## Cmcm Y3Ge4(001) on P-4m2 InGaP2(100) [zincblende (110)]
r²SCAN+rVV10 results
remark: this method failed a lab check: work of separation
ideal work of separation (W<sub>sep</sub>): 1.31 J m-2

## Ag<sub>3</sub>CrS<sub>4</sub> (space group Pmn2<sub>1</sub>, orthorhombic)
HSE06 results
calculated band gap in one spin channel: 2.76 eV

## PRuS (space group P2<sub>1</sub>, monoclinic), 99Ru Mössbauer spectrum
r²SCAN results
site-averaged isomer shift δ<sub>IS</sub> (rel. to Ru metal): -0.30 mm/s

## OSc<sub>2</sub>Se<sub>2</sub> (space group C2/m, monoclinic), temperature: 300 K
r²SCAN results
median mean free path Λ of thermal energy carriers: 35 nm
median heat-carrier speed: 2.6 km/s
median phonon scattering time for heat-carrying modes: 12 ps

## Mn<sub>2</sub>Pt<sub>3</sub>Rh<sub>3</sub> (space group Pmmm, orthorhombic)
r²SCAN results
electronic DOS at the Fermi energy: 0.72 per eV per atom

## Bi<sub>2</sub>IrSc<sub>5</sub> (space group Pnma, orthorhombic)
r²SCAN results
cell volume per atom: 23.4 Å³ per atom

## Ag<sub>2</sub>F<sub>8</sub>Zn<sub>3</sub> (space group C2/m, monoclinic), silver-on-zinc antisite defect, Wyck. 4h, x/a = 0, y/b = 0.26, z/c = 0.5, allowed chemical potentials that minimize the defect's E<sub>f</sub>
r²SCAN with HSE06 band edges results
defect formation energy at the valence band maximum (q = +1): -0.82 eV
defect formation energy at the valence band maximum (q = 0): 0.09 eV
defect formation energy at the valence band maximum (q = -1): 1.80 eV

## Tm4S3 (space group R-3m)
r²SCAN results
electrical resistivity at 300 K: 61.9 μΩ-cm

## O<sub>7</sub>Sn<sub>2</sub>Ta<sub>2</sub> (space group C2/m, monoclinic)
PBEsol results
cell volume per atom: 13.7 Å³ per atom
expt.: O7Sn2Ta2 (Fd-3m): volume 13.08 Å³/atom (diffraction)

## CrS<sub>6</sub>Y<sub>3</sub> (space group Pnnm, orthorhombic), temperature: 300 K
r²SCAN results
κ-weighted median phonon group velocity for transport along the least conductive direction: 2.0 km/s
median τ<sub>ph</sub> (heat carriers, lowest-κ direction): 9.2 ps

## Ga<sub>3</sub>Pd<sub>4</sub>Sr<sub>2</sub>Zn (space group P-4m2, tetragonal)
r²SCAN results
imaginary part of the interband dielectric function at 0.5 eV: 90
imaginary part of the interband dielectric function at 0.75 eV: 47
imaginary part of the interband dielectric function at 1 eV: 36
imaginary part of the interband dielectric function at 1.25 eV: 22
imaginary part of the interband dielectric function at 1.5 eV: 19
imaginary part of the interband dielectric function at 2 eV: 10

## Mg8PdCu2 (space group Immm)
r²SCAN results
imaginary part of the interband dielectric function at 3 eV: 7.2
imaginary part of the interband dielectric function at 5 eV: 2.3

## Cu<sub>2</sub>GaGe (space group P2<sub>1</sub>/m, monoclinic), NM calculation
r²SCAN results
density: 7.21 g/cm3
energy of cohesion: 3.67 eV/atom
total density of states (TDOS) at E<sub>F</sub>: 0.211 per eV per atom

## NbSbZr (space group I4/mmm, tetragonal), biaxially strained by +2% in the (100) plane, cell otherwise fixed
r²SCAN results
lowest optical-branch frequency at the BZ center (negative for an imaginary mode): 83.15 1/cm

## GeLiSe<sub>2</sub> (space group P-1, triclinic), bromine-on-selenium substitution, Wyckoff position 2i (0.26, 0.66, 0.07), at the chemical potential limit that most favours the defect
r²SCAN with HSE06 band edges results
remark: further charges may be stable
defect formation energy at the valence band maximum (q = +1): -0.35 eV
defect formation energy at the valence band maximum (q = -1): 2.39 eV

## GePt<sub>2</sub>Si (space group P2<sub>1</sub>/m, monoclinic), neutral nitrogen interstitial, 32 atoms/cell
r²SCAN results
near-Fermi-level density of states (DOS, window half-width ≈ 0.4 eV): 0.239 states/eV per atom

## AlCaGaPd<sub>5</sub> (space group I4mm, tetragonal)
AM05 results
remark: doubtful: it includes the strain energy of another functional's geometry
E<sub>f</sub>: -0.72 eV/atom

## Au<sub>3</sub>Ba<sub>2</sub>O<sub>6</sub>Sr (space group C2/m, monoclinic)
r²SCAN results
density: 6.583 g/cm3
mean nearest-neighbour (NN) spacing: 2.088 Å
lattice parameter a: 7.128 Å
b-axis lattice constant: 12.34 Å
lattice parameter c: 6.471 Å
β angle of the conventional unit cell: 111.6 °

## Ba<sub>2</sub>LaO<sub>6</sub>Rh (space group C2/m, monoclinic)
r²SCAN results
mean Bader basin volume V<sub>Bader</sub> of Ba: 23.5 Å^3
mean Bader basin volume V<sub>Bader</sub> of La: 17.2 Å^3
mean Bader basin volume V<sub>Bader</sub> of Rh: 10.0 Å^3
mean Bader basin volume V<sub>Bader</sub> of O: 13.6 Å^3

## AlCaIr<sub>2</sub>Zr (space group I-4m2, tetragonal)
r²SCAN results
Zr 4d orbital occupancy per atom: 3.1
occupied Zr 4d band center relative to the Fermi level: -2.75 eV
Ir 5d orbital occupancy per atom: 8.2
occupied Ir 5d band center relative to the Fermi level: -2.87 eV
Al 3p orbital occupancy per atom: 2.2
occupied Al 3p band center relative to the Fermi level: -3.28 eV

## monoclinic arsenic selenide
r²SCAN+rVV10 results
exfoliation energy (E<sub>exf</sub>): 20.0 meV/Å^2

## La2Fe2P2N (space group C2/m)
r²SCAN results
mean atoms-in-molecules (AIM) charge on La: 1.58 e
mean atoms-in-molecules (AIM) charge on Fe: 0.58 e
mean atoms-in-molecules (AIM) charge on P: -1.35 e
mean atoms-in-molecules (AIM) charge on N: -1.60 e

## Al<sub>2</sub>Ca<sub>4</sub>O<sub>11</sub>Si<sub>2</sub> (space group C2, monoclinic)
HSE06 results
calculated energy band gap: 6.57 eV

## Zr2As2Te (space group Immm)
r²SCAN results
E<sub>f</sub>: -1.00 eV/atom